| Crystal | Space group | System | Functional | Remark | Result | experimental value |
|---|---|---|---|---|---|---|
| monoclinic Ga2SnBr4 | C2/m, #12 | - | r²SCAN+rVV10 | - | theoretical Eg 1.9 eV | - |
| trigonal platinum(IV) selenide | P-3m1, #164 | - | hybrid DFT (HSE06) | - | theoretical Eg 0.8 eV | PtSe2 (1T, P-3m1): band gap = 0.62 eV (film, bilayer, scanning tunneling spectroscopy) |
| GaAlN2 | R3m | +1.6% biaxial strain in the (0001) plane | DFT (PBEsol) | - | lattice constant a 3.191 Å; lattice parameter c 15.28 Å; crystal density 4.612 g/cm³; average nearest-neighbor distance 1.918 Å; distance from aluminum to the closest atom in its first coordination shell 1.892 Å; distance from Al to its farthest first-shell neighbor 1.931 Å | - |
| orthorhombic TbLaTe6 | Amm2, #38 | two-dimensional (2D) nanosheet, layer count 1 | PBE+D3(BJ) | not the ground state | cleaving energy 0.5 J m⁻² | - |
| YSe | Fm-3m | on the lattice of YS | SevenNet-0 (machine-learned potential) | without LO-TO splitting | highest optical phonon frequency at Γ 222 1/cm | - |
| cubic CsCrSe2 | Fd-3m, #227 | - | DFT (PBE) | - | crystal density 5.30 g/cm³; energy relative to the most stable decomposition products 178 meV/atom; cohesive energy of the solid 3.13 eV per atom | - |
| common salt | - | - | DFT (PBEsol) | - | crystal density 2.216 g/cm³; average nearest-neighbor distance 2.798 Å; lattice constant a 5.595 Å; average distance from the Na site to its 6 nearest neighbors 2.798 Å | density = 2.165 g/cm³ (rock salt), a = 5.638 Å (rock salt) |
| orthorhombic GaTeCl | Pnnm, #58 | - | r²SCAN+rVV10 | - | ΔEf -0.9 eV per atom | - |
| cubic SrPtSi | P213, #198 | (001)-oriented surface, 6.5 Å thick film | WC | - | work function 3.0 eV | - |
| orthorhombic Li2NiAlO4 | Imma, #74 | - | r²SCAN+U | - | atomic volume 8 Å^3/atom | - |
| rhombohedral Al3NSO6 | R3m, #160 | - | DFT (r2SCAN) | - | crystal density 3.31 g/cm³; energy relative to the most stable decomposition products 146 meV/atom; cohesive energy of the solid 5.61 eV per atom | - |
| CdI2-type palladium ditelluride | - | biaxially strained by +1.6% in the (0001) plane, cell otherwise fixed | DFT (PBEsol) | - | electrical resistivity at 300 K 20 μΩ-cm | unstrained PdTe2 (CdI2 type, P-3m1): resistivity = 60 μΩ cm (ceramic, 300 K, electrical resistivity) |
| cubic Li3Cu | Pm-3m, #221 | - | DFT (r2SCAN) | - | lowest ω_opt(Γ) (< 0 if imaginary) 188.0 1/cm; e-ph coupling constant 0.495; electron mean free path (EMFP) at room temperature 7.936 nm | - |
| orthorhombic GaCrVO4 | Imma, #74 | - | r²SCAN+U | - | crystal density 5.42 g/cm³; energy relative to the most stable decomposition products 8 meV/atom | - |
| tetragonal TiInN2 | P4/nmm, #129 | periodic 2/2 multilayer | DFT (r2SCAN) | - | crystal density 7.076 g/cm³; average nearest-neighbor distance 2.120 Å; lattice constant a 3.114 Å; lattice parameter c 9.229 Å; average bond length from Ti to its 6 closest atoms 2.202 Å; average bond length from In to its 6 closest atoms 2.273 Å | - |
| trigonal NaLa(SO4)2·H2O | P3121, #152 | - | DFT (r2SCAN) | - | atomic volume 12 Å^3/atom | volume = 12.41 Å³/atom (296 K, diffraction) |
| trigonal lithium zirconium nitride | P-3m1, #164 | - | r²SCANh | - | magnetic moment 0.0 μ_B/atom | - |
| GaAlP2 | P3m1 | - | DFT (LDA) | - | ΔEf -0.5 eV per atom | - |
| 2H-silver gallate | - | - | r²SCAN+rVV10 | - | ΔEf -1.5 eV per atom | - |
| zincblende aluminum monophosphide | F-43m, #216 | -0.5% (001) biaxial strain | DFT (PBEsol) | - | atomic volume 20 Å^3/atom | - |
| orthorhombic WVC2 | Pmm2, #25 | - | DFT (PBEsol) | - | bulk modulus K 346 GPa | - |
| Y2ZrSiO7 | Cm | - | DFT (PBEsol) | - | theoretical smallest direct gap 4.751 eV | - |
| tetragonal Bi4NiCoO8 | P4cc, #103 | - | r²SCAN+U | - | magnetic moment 0.0 μ_B/atom | - |
| monoclinic Sn4SSe7 | Pm, #6 | two-dimensional (2D) nanosheet, layer count 1 | PET-OMAD-S+D3(BJ) (machine-learned potential) | - | cleaving energy 0.6 J m⁻² | - |
| face-centered cubic elemental sodium | - | - | PET-OMAD-S (machine-learned potential) | - | atomic volume 36 Å^3/atom | Na (Im-3m): volume = 37.98 Å³/atom (78 K, diffraction) |
| tetragonal Ba5O4(O2) | I4mm, #107 | - | DFT (r2SCAN) | without LO-TO splitting | highest optical phonon frequency at Γ 913 1/cm | - |
| cubic cadmium(II) selenide | F-43m, #216 | - | DFT (PBEsol) | - | average κL at room temperature 8.616 W/mK; average lattice thermal conductivity of the isotopically pure crystal at room temperature 8.916 W/mK | CdSe (wurtzite, P63mc): thermal conductivity = 0.09 W/(cm K) (300 K) |
| PbSnO2 | P4/nmm | sheet, 4 layers | rev-vdW-DF2 | - | cleaving energy 0.4 J m⁻² | - |
| MgZn2O3 | I4/mmm | -2.25% uniaxial strain along [001], other dimensions held | hybrid DFT (HSE06) | - | theoretical smallest direct gap 4.672 eV | MgZn2O3 (alloy, P63mc): band gap = 3.99 eV (film, optical transmission) |
| NaCl-type strontium monoxide | - | +0.75% (001) biaxial strain | rigid-ion Morse (force field) | - | elastic strain energy 1.095 meV/atom; average in-plane stress (tensile positive) 1.347 GPa | - |
| rhombohedral CsInO2 | R-3m, #166 | temperature: 300, carriers: electrons, doping: 20 | DFT (r2SCAN) | - | longitudinal elastic stiffness given to AMSET 156 GPa | - |
| tetragonal Ni2ZrS4 | I41/a, #88 | - | DFT (r2SCAN) | - | crystal density 4.86 g/cm³; cohesive energy of the solid 4.83 eV per atom | - |